formula & symmetry & case & experimental value & method & remark & result \\
\hline
Ni$_{3}$TeO$_{6}$ & R3, no. 146 & - & a = 5.106, c = 13.762 Å (295 K, X-ray powder diffraction) & r2SCAN+rVV10 & - & lattice constant a 5.088 Å; lattice constant c 13.703 Å \\
CoBO$_{3}$ & R-3c, no. 167 & - & - & hybrid DFT (HSE06) & - & calculated band gap 3.25 eV \\
HgZnPb$_{2}$Bi$_{4}$ & I-4, no. 82 & - & - & SevenNet-l3i5 (machine-learned potential) & doubtful: it relaxed to a cell whose proportions differ from the given one's by over 8% & formation energy 0.13 eV per atom \\
SrRh$_{4}$As$_{3}$ & P4/mmm, no. 123 & - & - & DFT (r2SCAN) & - & density 8.28 g/cm³; energy above competing phases -3 meV/atom; cohesive energy 4.78 eV/atom; states at Fermi level 0.36 per eV per atom \\
TlAgI$_{2}$ & I4/mcm, no. 140 & hole carriers & - & r2SCAN+SOC & - & highest power factor over relaxation time (300 K) 14 ×10¹⁰ W/(m K² s); highest power factor over relaxation time (600 K) 24 ×10¹⁰ W/(m K² s); highest power factor over relaxation time (900 K) 29 ×10¹⁰ W/(m K² s) \\
Pt$_{2}$AgAu$_{5}$ & I4/mmm, no. 139 & -3% strain applied along the [110] axis & - & DFT-PBEsol & - & volume 16.4 Å³ per atom \\
Ga$_{3}$AlN$_{2}$As$_{2}$ & P1, no. 1 & - & - & WC & doubtful: the average over energy may be far from the value at the Fermi level itself, and can even change the other way & density of states within about 0.4 eV of the Fermi level 0.094 states/eV per atom \\
Li$_{3}$Ce$_{3}$NpS$_{8}$ & R-3m, no. 166 & - & - & DFT (r2SCAN) & - & electron density of states mass 6.6 m_e; effective density of conduction states at 300 K 4.3e+20 per cm³; distance to the next conduction band of its spin 0.02 eV; distance to the conduction bottom of the other spin 0.74 eV; hole density of states mass 22 m_e; effective density of valence states at 300 K 2.5e+21 per cm³ \\
C$_{2}$F$_{4}$ & P2$_{1}$/c, no. 14 & at p = 2 GPa & - & rev-vdW-DF2 & - & electron effective mass 2.03 electron masses \\
Ca$_{5}$Mg & P-6m2, no. 187 & Al substitutional on Mg ($\mathrm{Al_{Mg}}$), 1-in-4 replacement & - & DFT (LDA) & doubtful: it includes the strain energy of another functional's geometry & substitution energy -0.10 eV \\
C$_{14}$H$_{10}$N$_{4}$O$_{4}$ & P-1, no. 2 & - & - & hybrid DFT (HSE06) & - & calculated band gap 4.13 eV \\
Cu$_{5}$Ge$_{2}$ & R3m, no. 160 & - & - & DFT (r2SCAN) & - & formation energy 0.09 eV per atom \\
Na$_{2}$HgO$_{2}$ & I4/mmm, no. 139 & - & - & DFT (r2SCAN) & - & nearest neighbours (Hg–O) 1.98 Å; nearest neighbours (Na–O) 2.32 Å \\
a-Y–O (40 at.% Y and 60 at.% O) & - & holes trapped by the film itself & - & hybrid DFT (HSE06) & this method failed its lab check; a learned potential made the glass & standard deviation over sites of the transition level above valence band (+2/+1) 0.33 eV; standard deviation over sites of the transition level above valence band (+1/0) 0.12 eV; standard deviation over sites of the transition level above valence band (+2/0) 0.23 eV \\
CdAl$_{4}$As$_{4}$Se & R3m, no. 160 & Co substitutional on Al ($\mathrm{Co_{Al}}$), 3a site at (0, 0, 0.4) & - & r2SCAN with HSE06 band edges & - & transition level above valence band (+1/0) 0.32 eV; transition level below conduction band (+1/0) 1.92 eV; transition level above valence band (0/-1) 0.78 eV; transition level below conduction band (0/-1) 1.46 eV \\
Zn$_{2}$Ga$_{2}$O$_{5}$ & R3m, no. 160 & - & - & DFT (r2SCAN) & - & mean on site force constant (Zn) 191 N/m; mean on site force constant (Ga) 281 N/m; mean on site force constant (O) 229 N/m \\
Ac$_{2}$CuIrO$_{8}$ & P-1, no. 2 & - & - & DFT (r2SCAN) & - & energy above hull 105 meV/atom; cohesive energy 5.30 eV/atom; density 7.23 g/cm³; formation energy with spin-orbit coupling -1.906 eV/atom \\
Ca$_{4}$AuIn$_{3}$ & P4/mmm, no. 123 & - & - & DFT (r2SCAN) & - & interband ε2 (0.5 eV) 61; interband ε2 (0.75 eV) 24; interband ε2 (1 eV) 13; interband ε2 (1.25 eV) 13; interband ε2 (1.5 eV) 14; interband ε2 (2 eV) 8.0 \\
Ca$_{2}$Ni$_{3}$PtSn$_{4}$ & P-4m2, no. 115 & - & - & DFT (r2SCAN) & - & formation energy -0.49 eV per atom \\
Y$_{3}$Si & Pnma, no. 62 & neutral Y-site vacancy ($\mathrm{V_{Y}}$) (3-fold site), 32-atom supercell & - & r2SCAN+rVV10 & - & density of states within about 0.4 eV of the Fermi level 1.090 states/eV per atom \\
zinc-blende GeSi & F-43m & H on Ge's site & - & r2SCAN with HSE06 band edges & - & zero phonon line (electron capture at charge 0) 0.57 eV; relaxation energy (electron capture at charge 0) 0.34 eV; mean phonon energy (electron capture at charge 0) 27 meV; lower bound on the Huang Rhys factor (electron capture at charge 0) 12.3; classical barrier to nonradiative capture (electron capture at charge 0) 0.04 eV \\
Ba2YScO5 & Cmc21 & - & - & DFT (r2SCAN) & - & strongest infrared line 270 cm-1; strongest infrared line's intensity 1062 km/mol; total infrared intensity 7392 km/mol; highest polar longitudinal frequency 639 cm-1 \\
Ni$_{4}$Pt$_{5}$ & I4/mmm, no. 139 & - & - & DFT (r2SCAN) & - & absorption of a small sphere in water (400 to 700 nm) 14 μm²/μm³; absorption of a small sphere in water (700 to 1350 nm) 2.7 μm²/μm³ \\
Ba2RhZrO6 & Fm-3m & - & - & DFT (r2SCAN) & - & volume 13.7 Å³ per atom \\